Computed values

orthorhombic SnInTi (Cmcm) by vdW-DF-C09 (remark: doubtful: it includes the strain energy of another functional's geometry) -> enthalpy of formation -0.19 eV atom⁻¹
hexagonal Lu2AsTe (P63/mmc) by MACE-MPA-0 (machine-learned potential) -> enthalpy of formation -1.39 eV atom⁻¹
orthorhombic Ni2Co3CuTa2 (Cmmm) by mBEEF (remark: doubtful: it includes the strain energy of another functional's geometry) -> enthalpy of formation -0.17 eV atom⁻¹
orthorhombic Ni2Sc3Mg2 (Cmmm) by PET-OMat-S (machine-learned potential) -> enthalpy of formation -0.26 eV atom⁻¹
cubic TiS2 (Fd-3m) by vdW-DF2 -> enthalpy of formation -1.47 eV atom⁻¹ [measured: TiS2 (P-3m1): formation enthalpy = -407 kJ/mol, or -1.406 eV/atom (powder, thermochemical tables of Kubaschewski et al.)]
monoclinic FePb4Sb6S14 (P21/c) by revPBE (remark: it relaxed far from the starting structure) -> enthalpy of formation -0.30 eV atom⁻¹
tetragonal PbSrSe2 (P4/mmm) by r2SCAN+rVV10 -> enthalpy of formation -1.53 eV atom⁻¹
orthorhombic CuZr2Ge4 (Cmcm) by DFT (r2SCAN) -> enthalpy of formation -0.57 eV atom⁻¹
orthorhombic Ag2AsS3 (Imm2) by optB88-vdW -> enthalpy of formation -0.16 eV atom⁻¹
hexagonal Y2Ge (P-62m) by DFT (r2SCAN) -> enthalpy of formation -0.79 eV atom⁻¹
tetragonal TiAg2Cs2S4 (P42/mcm) by r2SCANh -> enthalpy of formation -1.23 eV atom⁻¹
cubic AlCuCoTa (F-43m) by DFT (r2SCAN) -> enthalpy of formation -0.25 eV atom⁻¹